Calculated properties

BaAlGaB₂O₇ in R3, no. 146 was studied in DFT (r2SCAN), where its calculated band gap equals 5.0 eV. Within r2SCAN+rVV10, a (101̄7) slab of SrCaSeS in R3m, no. 160 (a half-occupied layer of Se termination above Sr, from the bulk band edges) is found to have a surface ionization energy of 5.4 eV. high tridymite (SiO₂) was studied in r2SCAN shifted to the HSE06 gap, where its direct absorption edge (α = 1 μm⁻¹) equals 9.14 eV, its calculated absorption onset relative to the band gap equals 1.98 eV, its direct absorption edge (α = 10 μm⁻¹) equals 9.55 eV, its absorption coefficient at 589 nm from direct transitions equals 0.00 per μm and its ideal solar conversion efficiency of a 0.5 micron thick PV cell without phonon-assisted absorption equals 0.0 %. Within r2SCAN+rVV10, C₄H₈Br₂N₄ in P2₁/c, no. 14 is found to have a volume per atom of 11 Å³ per atom. When it is measured, the volume is 11.88 Å³/atom (173 K, diffraction). Within DFT (r2SCAN), PdVS2 in R3m is found to have a ρλ product along the least favorable axis of 22.6 ×10⁻¹⁶ Ω m². CsAuZnTe₂ in Cmme, no. 67 was studied in DSH, where its calculated band gap equals 2.8 eV. Hf₂TiO₆ in P4₂/mnm, no. 136 was studied in DFT (r2SCAN), where its bulk modulus B equals 229 GPa. LaCoGe3 in I4mm was studied in optB86b-vdW, where its formation energy from the elements equals -0.6 eV/atom.